Calculated properties

r²SCAN+rVV10 run on C22H22MnN8O6S2 in P-1 finished: elastic stiffness constant C44 = 9.5 GPa, elastic stiffness constant C55 = 6.9 GPa, elastic stiffness constant C66 = 5.4 GPa, elastic stiffness constant C14 = 0.8 GPa, elastic stiffness constant C15 = 6.1 GPa, elastic stiffness constant C16 = -1.8 GPa
HSE06+BSE run on CuCN in P6mm, No. 183, lattice fixed to that of AuCN finished: ground-state direct-exciton binding energy = 0.633 eV, energy of the first bright exciton = 2.777 eV, n_BSE(589 nm) = 2.395; vs observed: unstrained CuCN (phase not stated): refractive index = 2.07 (at 589 nm, greatest principal value)
r2SCAN run on MnFe14Ge in Cmmm, No. 65 finished: mean Mn Bader volume = 11.3 Å³, mean Fe Bader volume = 11.7 Å³, mean Ge Bader volume = 14.9 Å³
r2SCAN run on BiO2 in C2/c, No. 15 finished: mean Bi Bader volume = 15.8 Å³, mean O Bader volume = 13.5 Å³
r2SCAN run on TaIrSi in Pnma, No. 62, Pb replacing Ta (PbTa), 1 out of 8 finished: lattice constant a = 6.469 Å, b lattice parameter = 3.846 Å, lattice constant c = 7.271 Å, average nearest-neighbor distance at the 15-coordinate dopant site = 3.036 Å, change in average atomic volume = 2.757 %
PET-OMAD-S+D3(BJ) (machine-learned potential) run on MgTiN2 in R-3m, at 4.5 GPa finished: V/N = 9 Å^3/atom
HSE06 run on Ti5Pd in P4/mmm, No. 123 finished: electronic density of states near the Fermi level (within about 0.2 eV) = 0.699 states/eV per atom
HSE06 run on Ba3Al2GeSi in Imm2, No. 44, (100) surface plane, 10.7-Å-thick slab finished: work function φ = 3.0 eV
r2SCAN run on Fe2Rh5Ge in Pbam, No. 55 finished: theoretical bandgap energy = 0.0 eV
HSE06 run on Mn(OH)Br in C2/m, No. 12 finished: theoretical bandgap energy = 4.3 eV
r2SCAN run on Cu2NiGeS4 in C2, No. 5 finished: band gap pressure coefficient = -12.9 meV/GPa, theoretical V(dE_g/dV) = 1.07 eV, theoretical dE_g^dir/d ln V = 0.53 eV, slope of ln(magnetic moment) vs. ln(volume) = 0.50, K = 83.5 GPa
r2SCAN run on Na2LaScSeS3 in Pm, No. 6, biaxially strained by +1% in the (010) plane finished: V/N = 24 Å^3/atom
r²SCAN+D3(BJ)-ATM run on CsRbLi2Zn2O4 in C222, No. 21, +2% strain along [001], no Poisson relaxation finished: E_strain = 2.339 meV/atom, axial stress under uniaxial loading (tensile positive) = 2.563 GPa
r2SCAN run on Nb4NiSi in P4/mcc, No. 124 finished: V/N = 16 Å^3/atom
r2SCAN run on NaBa3RuIrO9 in P63mc, No. 186 finished: formation energy = -2.1 eV/atom
SevenNet-0 (machine-learned potential) run on USbBi in P4/nmm, No. 129, biaxially strained by +3.6% in the (100) plane finished: V/N = 30 Å^3/atom
AMSET (r²SCAN's bands fitted to HSE06's, with spin-orbit coupling) run on BePo in P63mc, No. 186, temperature: 300, bands: hse06, carriers: holes, doping: 19 finished: AMSET-calculated hole mobility μ_h at room temperature = 1289 cm²/(V s), hole mobility μ_h at room temperature along the second-highest-mobility axis (AMSET) = 1726 cm²/(V s), polar optical phonon (POP) fraction of intrinsic hole scattering at room temperature = 73 %, polar optical phonon scattering rate of holes in the pure crystal at room temperature = 4.3 per ps, AMSET-calculated mobility at room temperature for a hole concentration of 10¹⁹ cm⁻³ = 226 cm²/(V s), p-type conductivity at p = 10¹⁹ cm⁻³ and 300 K (AMSET) = 362 S/cm
r2SCAN run on BaMo0.1W0.9O4 in I41/a, No. 88, chemically disordered alloy finished: mixing enthalpy = 0.0 meV/atom, interaction parameter of mixing Ω_mix = 0.002 eV per shared site, crystallographic density D_x = 6.19 g/cm³, departure of the cell volume from Vegard's law (positive if larger) = 0.0 %
r2SCAN run on BiZrSi2O8 in I-4m2, No. 119 finished: V/N = 12 Å^3/atom
HSE06 run on langasite-type La3Ga5SnO14, biaxially strained by -1% in the (0001) plane finished: theoretical minimum direct band gap = 5.342 eV, E_strain = 2.606 meV/atom, mean in-plane stress σ_∥ (positive = tensile) = -2.188 GPa; vs observed: unstrained La3Ga5SnO14 (P321): band gap = 4.6 eV (UV-vis absorption edge)
DD-RSH-CAM run on Li8TaNb7O24 in R3, Ta on Nb's site, site 9b at 0.0 0.5 0.28 (remark: further charges may be stable) finished: (4+/0) defect level above the top of the valence band = 1.77 eV, (4+/0) defect level below the bottom of the conduction band = 4.44 eV
MACE-MPA-0 (machine-learned potential) run on WNiP in P-62m, -3.6% uniaxial strain along [0001] finished: V/N = 12 Å^3/atom
r²SCAN+rVV10 with HSE06 band edges run on ScSiSe3 in R-3, No. 148, I replacing Se (ISe), in the growth regime where the defect forms most readily finished: E_form at the VBM (q = +1) = -0.13 eV, E_form at the VBM (q = 0) = 1.79 eV
r²SCAN+rVV10 run on P2S3 in P21/c finished: formation energy = -0.2 eV/atom; vs observed: P2S3 (phase not stated): formation enthalpy = -19.2 kcal/mol (298 K)
r2SCAN run on RbLiO in Pnma, No. 62 finished: Frohlich constant for electrons = 3.22, E_b (electron polaron) = 123 meV, effective mass of the electron polaron = 0.84 m_e, mean energy of the longitudinal polar phonons = 37 meV
r²SCAN shifted to the HSE06 gap run on BaCrO4 in Cmcm finished: n (E ∥ a, λ = 589 nm) = 1.95, refractive index n_b at 589 nm = 2.03, n (E ∥ c, λ = 589 nm) = 1.95; vs observed: BaCrO4 (hashemite, Pnma): refractive index = 1.96 (at 589 nm, orthorhombic)
r²SCAN+rVV10 run on CsNbS3 in P21/m, No. 11 finished: n(Cs 5p) per atom summed over filled states = 6.0, mean energy of the filled cesium 5p states measured from the valence band edge = -7.47 eV, n(Nb 4d) per atom summed over filled states = 3.8, n(S 3p) per atom summed over filled states = 4.6, mean energy of the filled sulfur 3p states measured from the valence band edge = -2.00 eV
r2SCAN run on chalcopyrite MgSiAs2 in I-42d, No. 122 finished: mean onsite force constant of the magnesium atoms = 93 N/m, mean onsite force constant of the silicon atoms = 208 N/m, mean onsite force constant of the arsenic atoms = 164 N/m
r²SCAN+rVV10 run on In2GaBi in P21/m, No. 11 finished: free-carrier plasma energy without interband screening = 7.37 eV, lowest principal unscreened plasma frequency = 5.98 eV, lowest plasmon frequency = 11.94 eV, −ε′/ε″ (633 nm) = 1.2, solar absorptance of an opaque sample = 18 %, luminous transmittance of a 10 nm thick film = 13 %
r²SCAN+rVV10 run on Tl2PtBr2Cl4 in I4/mmm, No. 139 finished: effective hole mass parallel to the ab plane = 1.2 m_e, hole mass parallel to the c-axis = 5.5 m_e
r²SCAN+U+rVV10 run on Cs2Hg2NiBr8 in P-1, No. 2 finished: maximum local spin magnetic moment μ_spin within a sphere = 1.65 Bohr magnetons
r2SCAN run on Hf3Zr3CoGa2 in P-62m finished: modulus of the Co atomic spin moment with SO coupling = 0.17 Bohr magnetons, net spin magnetic moment including spin–orbit interaction = 1.10 μB per formula unit